Computed values

According to r²SCAN+rVV10, Tl3LaY2Se6 (C2/m) has an atomic volume of 29.6 Å³/atom.
According to r2SCAN, CrAg3Au12 (P4/mmm) has an atomic volume of 17.3 Å³/atom.
At the PBEsol level, cubic titanium trialuminide (ε_biax = +0.5% in the (001) plane) shows an atomic volume of 15.5 Å³/atom.
According to r²SCAN+U, beta-ferric phosphate has an atomic volume of 16.1 Å³/atom. In the lab, FePO4 (P3121) shows a volume of 13.73 Å³/atom (diffraction).
According to r2SCAN, NaSrP (P4/nmm) has an atomic volume of 25.6 Å³/atom.
According to PBEsol, TaMoW3 (I4mm) has an atomic volume of 16.0 Å³/atom.
According to HSE06, Y2Cu2O5 (I41/amd) has an atomic volume of 13.4 Å³/atom. Experimentally, Y2Cu2O5 (Pna21) has a volume of 13.14 Å³/atom (diffraction).
According to r2SCAN, LaNiIrSnP (P4/nmm) has an atomic volume of 17.9 Å³/atom.
According to r2SCAN, LiBa2AlSi2 (Ibam) has an atomic volume of 26.6 Å³/atom.
According to HSE06, FeO (iron(II) oxide) (C2/c) has an atomic volume of 10.2 Å³/atom. In experiments on FeO (R-3m), the volume is 10.04 Å³/atom (12 K, diffraction).
According to r2SCAN, Al3B8 (Cmmm) has an atomic volume of 8.9 Å³/atom.
According to r²SCAN-L, C40 VSi2 (P6422) has an atomic volume of 12.6 Å³/atom. When it is measured, the volume is 12.82 Å³/atom (diffraction).